Calculated properties

Task: estimate the DFT-PBEsol result for thortveitite-type manganese pyrophosphate.
Answer: cell volume per atom 11.4 Å3/atom
In the lab, it shows a volume of 11.45 Å³/atom (diffraction).

Task: estimate the DFT-r2SCAN result for HfNb2Co9 (R-3m).
Answer: DOS(E_F) 1.10 per eV per atom

Q: What does DFT-PBEsol give for Sc2MoB6 (P6/mmm)?
A: The density of states within about 0.2 eV of the Fermi energy is 0.141 states/eV per atom, the arithmetic mean of the Voigt and Reuss shear moduli is 233.9 GPa, the Hill Young's modulus E_H is 530.9 GPa, the elastic stiffness c11 is 598.7 GPa, the elastic stiffness c12 is 49.81 GPa and the elastic stiffness c13 is 125.0 GPa.

Q: What does r²SCAN+rVV10 give for Cs2MgZn2Se4 (C2/m)?
A: The energy above the ground-state hull is 29 meV atom⁻¹, the cohesive energy per atom is 3.17 eV atom⁻¹ and the ρ_calc is 4.93 g/cm³.

Task: estimate the DFT-r2SCAN result for MgPtIrO6 (P-31c).
Answer: effective mass of conduction electrons within the a–b plane 6.8 m_0 and electron effective mass along [001] 5.6 m_0

Q: What does DFT-r2SCAN give for Ba2Zn3AlSn4 (P-4m2)?
A: The magnitude of e²qQ/h at the Al site is 4.65 MHz and the highest NQR transition frequency for Al is 1.39 MHz.

Q: What does r²SCAN+rVV10 give for Rb2NaInAs2 (Ibam)?
A: The V_zz(Rb) is -2.42 ×10²¹ V/m², the asymmetry parameter of the electric field gradient at Rb is 0.08, the magnitude of e²qQ/h at the Rb site is 7.81 MHz, the highest NQR transition frequency for Rb is 3.91 MHz, the V_zz(Na) is 0.85 ×10²¹ V/m² and the asymmetry parameter of the electric field gradient at Na is 0.13.

Q: What does DFT-r2SCAN give for a NiIrF6(10-10) slab (P-31c) (outermost layer NiF4, subsurface Ir2F4, from the bulk band edges)?
A: The surface electron affinity χ is 6.34 eV.

Task: estimate the r²SCAN with HSE06 band edges result for a Ho dopant on a Cd site in AgCuCdSiS4 (I-4) (growth conditions giving the lowest defect formation energy).
Answer: E_f(q = +1, E_F = E_VBM) 0.11 eV, E_f(q = 0, E_F = E_VBM) 2.19 eV and E_f(q = -1, E_F = E_VBM) 4.95 eV

Q: What does DFT-HSE06 give for copper gallium oxide (CuGaO2) (Pna21) (uniaxial [001] strain of -2.4%, laterally clamped)?
A: The optical absorption threshold at 10 per micron is 2.547 eV, the optical reflectivity at a wavelength of 589 nm is 15.74 %, the refractive index n (λ = 589 nm) is 2.248, the extinction coefficient k at 589 nm is 0.350, the refractive index n (λ = 193 nm) is 1.926 and the extinction coefficient k at 193 nm is 0.714.

Task: estimate the r²SCAN+rVV10 and r²SCAN result for RuBi4Br2 (C2/m).
Answer: electron Fröhlich parameter α_e 0.989, electron-polaron binding energy E_b 16 meV and effective LO phonon energy ħω_LO 16 meV

Task: estimate the r²SCAN+rVV10 result for MgF2(100) (P42/mnm) covered by RhSi(100) (P213).
Answer: minimum interfacial distance 2.48 Å and interfacial dipole shift 0.0252 eV